Crystal  Space group  Case  Method  Remark  Result  experiment
monoclinic BaIn2As2  P2/m  600 K  r2SCAN+rVV10  -  a-axis lattice thermal conductivity 1.3 W/(m K); b-axis lattice thermal conductivity 1.8 W/(m K); κ_lat (c axis) 1.2 W/(m K)  -
Pm-3m NiAl(111) on P-3c1 Mg4Nb2O9(0001)  -  -  r2SCAN+rVV10  -  shortest film–substrate distance 1.95 Å; interface dipole barrier 2.52 eV  -
cubic Cr(110) on top of cubic RbAu(110)  -  -  r2SCAN+rVV10  this method failed a lab check: work of separation  separation work 1.60 J m-2  -
zincblende gallium phosphide  -  complex of an oxygen atom occupying a phosphorus lattice site and interstitial hydrogen  HSE06 hybrid DFT  -  binding energy E_b for Fermi level at the valence band maximum (energy released on pairing) 0.59 eV; binding energy E_b for Fermi level in the middle of the gap (energy released on pairing) 1.65 eV; binding energy E_b for Fermi level at the conduction band minimum (energy released on pairing) 0.38 eV; binding energy E_b for neutral pair from neutral constituents (energy released on pairing) 2.42 eV  -
CrPd5  P-62m  -  r2SCAN meta-GGA  -  C11 239 GPa; C12 166 GPa; C13 114 GPa; C33 267 GPa; C44 27.0 GPa  -
orthorhombic indium vanadate  -  gap: HSE06, wavelength: 589, thickness: 500  r2SCAN+rVV10 with independent particles and HSE06's gap, at 589 nm  -  n at 589 nm (for ħω < direct E_g) 2.06; Δn at 589 nm (for hν < direct E_g) 0.093  -
tetragonal HfO2(101) deposited on cubic AgI(110)  -  -  r2SCAN+rVV10 with HSE06 band edges  -  valence band step from the substrate to the film -2.71 eV; conduction band step from the substrate to the film 1.32 eV  -
monoclinic NbAl8  C2/m  near configuration  DFT (PBEsol)  doubtful: the cell, or its vacuum, may be too small for this result  pair association energy (negative favors association) 0.282 eV  -
tetragonal ordered In0.6Ga0.4P0.8As0.2  I-4m2  silicon atom occupying an arsenic lattice site, 1 in every 5 substituted  r2SCAN meta-GGA  -  cell length a 4.046 Å; lattice constant c 29.21 Å; mean dopant-site bond length (CN = 4) 2.540 Å; ΔV_atom/V_atom -0.140 %  -
tetragonal beryllium selenide  P4_2/mnm  -  r2SCAN meta-GGA  -  r²SCAN energy gap without spin-orbit interaction 3.33 eV  BeSe (F-43m): band gap = 4.2 eV
CaGa2O4  Pna21  La on Ca's site, site 4a at 0.11 0.0 0  r2SCAN with HSE06 band edges  -  (+/0) level relative to the valence band maximum 4.83 eV; (+/0) level's depth below the conduction band minimum 0.04 eV  -
tetragonal BaCa2LaIr  P4/mmm  -  r2SCAN meta-GGA  -  average QTAIM charge of Ba 0.64 e; average QTAIM charge of Ca 1.13 e; average QTAIM charge of La 0.33 e; average QTAIM charge of Ir -3.13 e  -
ZnAlSbTe  Pmn21  -  r2SCAN+rVV10  -  rigidity modulus 28 GPa; Young's modulus 72 GPa  -
ScCu2Ga on Si(111)  -  -  r2SCAN with HSE06 band edges  this method failed its lab check  Φ_Bn 0.24 eV; Φ_Bp 0.88 eV  -
triclinic SrBi5O9  P1  -  r2SCAN+rVV10 shifted to the HSE06 gap  -  calculated absorption onset energy minus bandgap 0.03 eV; threshold energy for direct absorption of 10 per micrometer 1.68 eV; α_direct at λ = 589 nm 3.1 per μm; ideal solar conversion efficiency of a 0.5 micron thick PV cell without phonon-assisted absorption 28.7 %  -
monoclinic Pb5Bi4  P2_1/m  (100)-oriented surface  r2SCAN+rVV10  -  electron work function 4.18 eV  -
monoclinic Tl2UCl6  P2_1/c  -  r2SCAN+U  -  magnetic moment 0.22 μB/atom  -
monoclinic TiTaOs8  Pm  (102)-oriented surface  r2SCAN meta-GGA  -  surface energy per unit area 2.96 J m-2  -
defect chalcopyrite manganese gallium selenide  -  -  r2SCAN meta-GGA  -  V/N 25.2 A^3/atom  volume = 24.76 Å³/atom (diffraction)
tetragonal VFeNi2  P4/mmm  -  r2SCAN + spin-orbit coupling  -  MAE per unit volume -0.27 MJ/m³; E_MAE -0.039 meV per magnetic atom; μ₀M_spin 0.22 T  -
monoclinic IGZO  P2/m  complex of a lithium atom occupying a zinc lattice site and a nitrogen atom occupying an oxygen lattice site, compositionally ordered alloy  HSE06 hybrid DFT  the host may rearrange around Li_Zn–N_O(+6); Li_Zn–N_O(+6) may not be converged; Li_Zn–N_O(+4) has rearranged away from the named sites; Li_Zn–N_O(+4) may not be converged  (6+/4+) level relative to the valence band maximum 0.30 eV; (6+/4+) level's depth below the conduction band minimum 2.68 eV  -
Sc2TiPtN  P4/mmm  -  r2SCAN meta-GGA  -  ρλ along the worst axis 36.5 ×10⁻¹⁶ Ω m²  -
rhombohedral CaPd2Sn  R-3m  -  PET-MAD-S 1.6 (machine-learned potential)  without LO-TO splitting  top zone-centre optical mode 209 1/cm  -
hexagonal KBe3NiF9  P-6c2  -  r2SCAN+U  -  calculated E_g (direct) 5.72 eV  -